Simulation summary

Sn2Zn3Se2Te3 (C2/m, monoclinic) | DFT-PBEsol | computed bandgap energy 0.00 eV
zircon-type yttrium arsenate | DFT-r2SCAN | crystal density 4.792 g/cm3 | average nearest-neighbor distance ⟨d_NN⟩ 1.796 Å | a-axis lattice constant 7.071 Å | lattice parameter c 6.316 Å | average bond length from As to its 4 closest atoms 1.695 Å; vs expt.: density = 4.866 g/cm³ (chernovite, single crystal, calculated from X-ray cell), a = 7.039, c = 6.272 Å (chernovite, single crystal)
Ba2CuZn3Ge4 (P-4m2, tetragonal) | DFT-r2SCAN | Ba 5d PDOS at E_F (states/eV/Ba atom) 0.25 | Cu 3d PDOS at E_F (states/eV/Cu atom) 0.19 | Zn 3d PDOS at E_F (states/eV/Zn atom) 0.013 | Ge 4s PDOS at E_F (states/eV/Ge atom) 0.029 | Ge 4p PDOS at E_F (states/eV/Ge atom) 0.46
SrNiSi2O6 (C2/c), at 600 K | r²SCAN+U | lattice contribution to the thermal conductivity 3.4 W m-1 K-1 | lattice thermal conductivity κ_l in the absence of isotopic disorder 3.4 W m-1 K-1 | lattice thermal conductivity at a grain size of 100 nm 2.8 W m-1 K-1 | phonon thermal diffusivity 1.1 mm²/s | volumetric heat capacity at constant volume 3.19 MJ/(m³ K) | anharmonic linewidth/frequency (heat-capacity-weighted, %) 3.0
CsRbRuO4 (P2_1/m, monoclinic) | DFT-r2SCAN | Curie-Weiss temperature θ_CW -7.1 K
SiGe(110)/tetragonal PbTiO3(100) stack | r²SCAN+rVV10 | W_sep 1.03 J/m2 | smallest cross-interface atomic separation 1.62 Å | potential step due to the interface dipole 1.13 eV
6H-Ba3Cr2WO9 (P6_3/mmc, hexagonal) | r²SCAN+U | formation energy -2.82 eV atom⁻¹
RbKSiOSeS (P-1, triclinic) | r²SCAN+rVV10 | conduction-band effective mass 0.39 m₀
AlTe (Fmm2) | r²SCAN+rVV10 | E_exf 12.8 meV Å⁻² | per-atom exfoliation energy 46 meV per atom | E_exf (lower-energy stacking) 13.9 meV Å⁻²
Mn3SnN antiperovskite | DFT-r2SCAN | average QTAIM charge of Mn 0.75 e | average QTAIM charge of Sn -0.59 e | average QTAIM charge of N -1.65 e
C12H28Cs2MgN12O22 (P-1, triclinic) | r²SCAN+SOC | spin-splitting energy ΔE (VB) 0.00 meV | coefficient α of the SOC-induced valence-band spin splitting 0.00 eV Å | conduction-band spin splitting 0.00 meV | conduction-band spin-splitting coefficient α 0.00 eV Å
TlPrP2Se6 (P2_1/c, monoclinic) | r²SCAN+rVV10 | conduction-band effective mass at 5° from the a axis 0.89 m₀ | electron effective mass along the b axis 1.3 m₀ | electron mass 5° off the ab-plane normal 4.2 m₀
CoPt4Cu5 (P-1, triclinic) | DFT-r2SCAN | density of states at the Fermi energy 0.53 per eV per atom
AgAuSe4 (P2/c, monoclinic) | DFT-r2SCAN | electron DOS effective mass 0.36 m₀ | conduction-band effective DOS at room temperature 5.3e+18 cm^-3 | energy separation to the next conduction band 0.17 eV | hole eff. mass 0.47 m₀ | hole density-of-states effective mass 0.71 m₀ | 300 K effective density of valence-band states N_V 1.5e+19 cm^-3
CuSc2AsS2 (I-4m2, tetragonal) | WC | lowest zone-center optical phonon frequency (negative if imaginary) 25.56 1/cm
Ca4GeS5 (I4, tetragonal) | DFT-r2SCAN (remark: signs depend on the cell's orientation) | e14 0.44 C m⁻² | e15 -1.11 C m⁻² | e31 -0.21 C m⁻² | e33 -0.11 C m⁻²
K2Ag2GeS4 (Fddd) | DFT-r2SCAN | volume per atom 25.0 Å3/atom; vs expt.: K2Ag2GeS4 (C2/c): volume = 24.66 Å³/atom (diffraction)
alpha-alumina (R-3c, rhombohedral), C incorporated on the Al sublattice adjacent to Si incorporated on the Al sublattice (C_{Al}–Si_{Al}) | DFT-HSE06 (remark: C_Al–Si_Al(-3) has rearranged away from the named sites; the host may rearrange around C_Al–Si_Al(-3); C_Al–Si_Al(-4) can rearrange into a lower defect; C_Al–Si_Al(-4) has rearranged away from the named sites; the host may rearrange around C_Al–Si_Al(-4); C_Al–Si_Al(-4) may not be converged) | (-3/-4) defect level above the top of the valence band 7.06 eV | (-3/-4) defect level below the bottom of the conduction band 1.05 eV
triple perovskite barium cobalt niobate | r²SCAN+U | effective mass of electrons in the (001) plane 0.84 m₀ | conduction-band effective mass along c 0.98 m₀
GaBiSe (P2_1/m, monoclinic) | rVV10 | lowest zone-center optical phonon frequency (negative if imaginary) 36.22 1/cm
diamond-cubic germanium, Sn at a substitutional site adjacent to an interstitial F atom (Sn_{Ge}–F_{i}) | DFT-HSE06 | complex binding energy ((Sn_{Ge}–F_{i}) (q = +1) from Sn_{Ge} (q = 0) + F_{i} (q = +1), > 0 is attractive) -0.02 eV | complex binding energy ((Sn_{Ge}–F_{i}) (q = -1) from Sn_{Ge} (q = 0) + F_{i} (q = -1), > 0 is attractive) 0.09 eV
Zr4CoAl (I422, tetragonal) | DFT-r2SCAN | Re ε_r at 633 nm wavelength -5.4 | ε_2 at 633 nm 20
KAuP2 (C2/c) | DFT-HSE06 | computed bandgap energy 0.86 eV
ordered Ta0.25Nb0.75 (P4/nmm, tetragonal) | vdW-DF3-opt1 | volume per atom 17.6 Å3/atom
Rb3Mg2NpSe6 (C2/m, monoclinic) | r²SCAN+rVV10 | volume per atom 28.1 Å3/atom
K2TcI4Cl2 (C2/m) | r²SCAN+rVV10 | average QTAIM charge of K 0.86 e | average QTAIM charge of Tc 1.27 e | average QTAIM charge of I -0.45 e | average QTAIM charge of Cl -0.61 e
Zn2Ge3O8 (P4_332, cubic), conduction-band electrons | HSE06+SOC | absolute Seebeck coefficient S(T = 300 K) at doping level N = 1e+18 cm⁻³ -340 uV/K | absolute Seebeck coefficient S(T = 300 K) at doping level N = 1e+19 cm⁻³ -157 uV/K | absolute Seebeck coefficient S(T = 300 K) at doping level N = 1e+20 cm⁻³ -42 uV/K
AlCrSnO6 (P4_2nm, tetragonal) | r²SCAN+U | ⟨V_Bader⟩(Al) 3.2 Å³ | ⟨V_Bader⟩(Cr) 6.4 Å³ | ⟨V_Bader⟩(Sn) 9.6 Å³ | ⟨V_Bader⟩(O) 11.9 Å³
Cr3C2(001)/tetragonal GeO2(100) stack, coincidence cell 3 | r²SCAN+rVV10 | smallest cross-interface atomic separation 1.64 Å | potential step due to the interface dipole -1.19 eV
Y5Zn2Al (I4/mcm, tetragonal) | DFT-r2SCAN | computed bandgap energy 0.00 eV
Hf2Pt3Zn (P4mm, tetragonal), (001)-oriented surface | DFT-r2SCAN | surface energy σ 1.87 J/m2
Cr3O5 (C2/c) | r²SCAN+U | largest atomic magnetic moment 2.24 μB | magnetization 1.18 T | abs(P(E_F)) 100 % | FM stabilisation energy against the most favourable competing order 14.6 meV per magnetic atom